First-principles data

crystal & symmetry & system & method & remark & result & expt. \\
\hline
C$_3$Ta$_2$V$_3$W & P3m1 & - & DFT-r2SCAN & - & average DOS within approximately ±0.2 eV of the Fermi level 0.425 states/eV per atom & - \\
GaN–a-Y$_{0.8}$Sc$_{0.2}$O$_{1.09}$N$_{0.27}$ interface & - & - & DFT-r2SCAN & a learned potential made the glass & density of the dielectric 4.722 g cm⁻³; ε$_{inf}$ (insulator) 4.418 & - \\
A15 IrTi$_3$ & - & +3.6% isotropic strain within the (001) plane & r2SCAN+D3(BJ)-ATM & - & average DOS within approximately ±0.2 eV of the Fermi level 1.030 states/eV per atom; energy relative to the unstrained structure 8.450 meV atom⁻¹; mean in-plane stress (negative in compression) 3.561 GPa & - \\
Ti (11$\bar{2}$0) contact to monolayer PtS$_2$ & - & - & r2SCAN+rVV10 with HSE06 band edges & the sheet didn't stay whole; this method failed a lab check: a barrier's change between two contacts, against spectra & n-type SBH 2.319 eV; p-type SBH 0.331 eV & - \\
In$_2$P$_4$Sr$_3$ & Pnnm & neutral V$_{P}$, 4g site at (0.24, 0.57, 0), under P-rich conditions & r2SCAN+rVV10 & - & formation energy E$_f$ 2.2 eV & - \\
K$_3$MnS$_3$ & P2$_1$/c & - & r2SCAN+rVV10 & - & formation energy relative to the convex hull 30 meV atom⁻¹; E$_{coh}$ per atom 3.46 eV/atom; density 2.36 g cm⁻³ & - \\
As$_2$MgO$_8$Zn$_2$ & P2$_1$/c & Al$_{Mg}$, optimal growth conditions for forming the defect & r2SCAN with HSE06 band edges & further charges may be stable & defect formation enthalpy with the Fermi energy at midgap 0.20 eV & - \\
NiPdSi$_2$ & Pmc2$_1$ & - & DFT-r2SCAN & - & elastic shear modulus 77 GPa; Young's modulus 201 GPa & - \\
Y3Au2In9 & Immm & - & DFT-r2SCAN & - & 4d-projected local density of states at the Fermi level per eV per yttrium atom 0.59; 5d-projected local density of states at the Fermi level per eV per gold atom 0.081; 5s-projected local density of states at the Fermi level per eV per indium atom 0.066; 5p-projected local density of states at the Fermi level per eV per indium atom 0.16 & - \\
stillwellite-type BCaO$_5$P & - & - & r2SCAN0 & - & calculated bandgap 8.6 eV & - \\
B$_{12}$H$_{12}$Sr & P31c & - & DFT-r2SCAN & signs depend on the cell's orientation & r$_{33}$^ion -1.68 pm/V; r$_{51}$^ion 1.15 pm/V; r$_{13}$^ion 0.96 pm/V; r$_{11}$^ion 0.03 pm/V & - \\
A15 GeMo$_3$ & Pm$\bar{3}$n & - & DFT-r2SCAN & - & vibrational Helmholtz energy A$_{vib}$ at 50 K 36 meV atom⁻¹; vibrational Helmholtz energy A$_{vib}$ at 100 K 34 meV atom⁻¹; vibrational Helmholtz energy A$_{vib}$ at 200 K 20 meV atom⁻¹; vibrational Helmholtz energy A$_{vib}$ at 298 K -4 meV atom⁻¹; vibrational Helmholtz energy A$_{vib}$ at 600 K -122 meV atom⁻¹; vibrational Helmholtz energy A$_{vib}$ at 1000 K -337 meV atom⁻¹ & - \\
BBi$_2$Pd$_8$ & C2/m & - & DFT-r2SCAN & - & avg. Im ε$_{inter}$ for λ from 800 to 2500 nm 41 & - \\
EuSe$_2$ & I4/mcm & - & DFT-r2SCAN & - & magnetization M 2.3 μB per atom & saturation moment per atom 2.333 μB (tetragonal, single crystal, in a saturating field, 2 K, isothermal magnetisation) \\
CGaYb$_3$ & Pm$\bar{3}$m & - & DFT-r2SCAN & - & interband contribution to ε$_2$ at 3 eV 11; interband contribution to ε$_2$ at 5 eV 4.8 & - \\
InOY$_3$ & P4/nmm & - & DFT-r2SCAN & - & Y 4d orbital occupancy per atom 1.9; centre of gravity of the occupied Y 4d states with respect to the Fermi energy -1.91 eV; In 5s orbital occupancy per atom 1.2; centre of gravity of the occupied In 5s states with respect to the Fermi energy -5.51 eV; In 5p orbital occupancy per atom 2.5; centre of gravity of the occupied In 5p states with respect to the Fermi energy -1.51 eV & - \\